Computed values

Within DFT (r2SCAN), B-type scandium oxide (C2/m, No. 12) is found to have an E_hull of 66 meV/atom, a cohesive energy (E_coh) of 7.11 eV atom⁻¹ and a mass per unit volume of 4.14 g cm⁻³. In experiments on it, the density is 4.163 g/cm³ (monoclinic). In experiments on Sc2O3 (Ia-3), the cohesive energy is 7.03 eV per atom (with the zero-point motion left in, extrapolated to 0 K, from enthalpies of formation and atomisation).

Within DFT (r2SCAN), YMnAl2 (Cmcm, No. 63) (remark: metallic, and in good metals electrons carry most of the heat) is found to have a ratio of bulk to shear moduli (K/G) of 1.36, a longitudinal wave velocity of 6.06 km s⁻¹, a transverse wave speed c_T of 3.69 km s⁻¹, a mean sound speed of 4.08 km s⁻¹, a Debye temperature θ_D of 452 K and an amorphous limit of the lattice thermal conductivity of 1.0 W/(m K).

Within r2SCAN+SOC, W substituting for Zr in ZrNbSi2As2 (P4mm) (1 in 4) (remark: doubtful: it includes the strain energy of another functional's geometry) is found to have an energy of substitution of 2.1 eV.

the hexagonal cadmium selenide (0001)A/rhombohedral Bi2Te2Se (0001) heterointerface was studied in r2SCAN+rVV10 with HSE06 band edges, where its valence-band offset (CdSe minus Bi2Te2Se) equals -0.750 eV and its conduction-band offset (CdSe minus Bi2Te2Se) equals 0.410 eV.

Within r2SCAN+rVV10, MgCdSeS (P3m1) is found to have an effective mass of electrons of 0.19 m_e.

Within DFT (r2SCAN), Li2CuP (P63/mmc, No. 194) is found to have a resistivity–mean free path product along the worst axis of 123 ×10⁻¹⁶ Ω m².

Within DFT-PBEsol, GeSi8C (R3m) (remark: doubtful) is found to have a DOS within ~0.2 eV of E_F of 0.092 states/eV per atom.

Within hybrid DFT (HSE06), Ba4Te3Br2 (C2/m, No. 12) is found to have a calculated E_g^dir of 3.08 eV, a calculated band-gap energy (incl. SOC) of 2.62 eV and a calculated SOC-corrected minimum direct gap of 2.86 eV.